DFT results

tetragonal ordered ZnS0.5Se0.5 [P-4m2]
functional: PBEsol on HSE06 bands+SOC
electron mobility (directional average, 300 K): 550.3 cm² V⁻¹ s⁻¹
electron mobility (⊥ c, 300 K): 551.1 cm² V⁻¹ s⁻¹
300 K electron mobility along the crystallographic c-axis: 548.7 cm² V⁻¹ s⁻¹
μ_n (∥ strain plane, avg., 300 K): 551.1 cm² V⁻¹ s⁻¹
μ_e at 300 K (⊥ strained plane): 548.7 cm² V⁻¹ s⁻¹
hole mobility at 300 K averaged over x, y and z: 71.06 cm² V⁻¹ s⁻¹

rhombohedral ordered Ga0.5Al0.5N [R3m], -1% uniaxial strain along [1-100]
functional: PBEsol on HSE06 bands+SOC
electron mobility (directional average, 300 K): 1313 cm² V⁻¹ s⁻¹
μ_n (∥ stress, 300 K): 1236 cm² V⁻¹ s⁻¹
average μ_e perpendicular to the stress direction at T = 300 K: 1351 cm² V⁻¹ s⁻¹
hole mobility at 300 K averaged over x, y and z: 84.87 cm² V⁻¹ s⁻¹
longitudinal hole mobility μ_h (along the stress, T = 300 K): 179.2 cm² V⁻¹ s⁻¹
average hole mobility perpendicular to the stress at 300 K: 37.69 cm² V⁻¹ s⁻¹
measured: Ga0.5Al0.5N (alloy, P63mc): electron mobility = 74 cm²/(V s) (film, 4.4e+18 carriers per cm³, n-type, Si-In co-doped); Ga0.5Al0.5N (alloy, wurtzite, P63mc): hole mobility = 2.7 cm²/(V s) (film, 2.2e+17 carriers per cm³, p-type, Mg-doped, on AlN/sapphire template)

wurtzite SiC, +0.5% biaxial strain in the (10-10) plane
functional: PBEsol on HSE06 bands+SOC
electron mobility (directional average, 300 K): 1584 cm² V⁻¹ s⁻¹
μ_n (∥ strain plane, avg., 300 K): 1729 cm² V⁻¹ s⁻¹
μ_e at 300 K (⊥ strained plane): 1293 cm² V⁻¹ s⁻¹
hole mobility at 300 K averaged over x, y and z: 209.6 cm² V⁻¹ s⁻¹
300 K average hole mobility in the plane of the applied strain: 139.4 cm² V⁻¹ s⁻¹
300 K hole mobility in the direction normal to the strained plane: 349.9 cm² V⁻¹ s⁻¹
measured: unstrained SiC (4-layer polytype, P63mc): electron mobility = 900 cm²/(V s) (300 K, handbook's upper value for pure samples); unstrained SiC (4H, P63mc): hole mobility = 115 cm²/(V s)

zinc-blende AlP, +0.8% uniaxial strain along [001]
functional: PBEsol on HSE06 bands+SOC
electron mobility (directional average, 300 K): 546.2 cm² V⁻¹ s⁻¹
μ_n (∥ stress, 300 K): 676.2 cm² V⁻¹ s⁻¹
average μ_e perpendicular to the stress direction at T = 300 K: 481.2 cm² V⁻¹ s⁻¹
hole mobility at 300 K averaged over x, y and z: 110.0 cm² V⁻¹ s⁻¹
longitudinal hole mobility μ_h (along the stress, T = 300 K): 100.4 cm² V⁻¹ s⁻¹
average hole mobility perpendicular to the stress at 300 K: 114.8 cm² V⁻¹ s⁻¹
measured: unstrained AlP (zincblende, F-43m): electron mobility = 80 cm²/(V s) (300 K, intrinsic)

MgZnO2 [P-4m2]
functional: PBEsol on HSE06 bands+SOC
electron mobility (directional average, 300 K): 191.3 cm² V⁻¹ s⁻¹
electron mobility (⊥ c, 300 K): 191.3 cm² V⁻¹ s⁻¹
300 K electron mobility along the crystallographic c-axis: 191.2 cm² V⁻¹ s⁻¹
μ_n (∥ strain plane, avg., 300 K): 191.2 cm² V⁻¹ s⁻¹
μ_e at 300 K (⊥ strained plane): 191.3 cm² V⁻¹ s⁻¹

rock-salt BaSe [Fm-3m], at 1 GPa
functional: PBEsol on HSE06 bands+SOC
electron mobility (directional average, 300 K): 43.66 cm² V⁻¹ s⁻¹

zinc-blende BN, +3.6% uniaxial strain along [001]
functional: PBEsol on HSE06 bands+SOC
electron mobility (directional average, 300 K): 981.7 cm² V⁻¹ s⁻¹
μ_n (∥ stress, 300 K): 1250 cm² V⁻¹ s⁻¹
average μ_e perpendicular to the stress direction at T = 300 K: 847.8 cm² V⁻¹ s⁻¹
hole mobility at 300 K averaged over x, y and z: 427.5 cm² V⁻¹ s⁻¹
longitudinal hole mobility μ_h (along the stress, T = 300 K): 470.9 cm² V⁻¹ s⁻¹
average hole mobility perpendicular to the stress at 300 K: 405.8 cm² V⁻¹ s⁻¹
measured: unstrained BN (cubic, F-43m): electron mobility = 200 cm²/(V s) (300 K), hole mobility = 500 cm²/(V s) (300 K)